Simulation summary

With r²SCAN, we obtain for Ca4MgAl3 in Pbcm a compression modulus of 37 GPa. With PET-OMat-S (machine-learned potential), we obtain for CuAlS2 in P42/m (same cell size and shape as CuAlSe2) a compression modulus of 5 GPa. Experimentally, CuAlS2 (I-42d) has a bulk modulus of 99 GPa (300 K, X-ray diffraction under pressure). With r²SCAN, we obtain for SiO2 in C2/m a compression modulus of 38 GPa. Measurements on SiO2 (P42/mnm) find a bulk modulus of 300 GPa (polycrystal, ultrasonic velocities and Archimedes density). Calculations on CuB2O4 in I41/amd with r2SCAN+U yield a compression modulus of 119 GPa. Calculations on C16H15 in P-1 with r2SCAN+rVV10 yield a compression modulus of 12 GPa. With r2SCAN+rVV10, we obtain for C10H16Br6In2P2 in Pm a compression modulus of 9 GPa. With r²SCAN, we obtain for V6IrSb in Pm-3 a compression modulus of 213 GPa. Calculations on ScTaNi2Sn2 in R3m with r²SCAN yield a compression modulus of 132 GPa. Calculations on ordered Rb0.5Li0.5HBrCl in C2 with r²SCAN yield a compression modulus of 13 GPa. With r²SCAN, we obtain for Y3N2Te in P63/mmc a compression modulus of 119 GPa. With r²SCAN, we obtain for DyRu4B4 in I41/acd a compression modulus of 259 GPa. With r2SCAN+rVV10, we obtain for Ga2AsSe4 in P4/nnc a compression modulus of 30 GPa.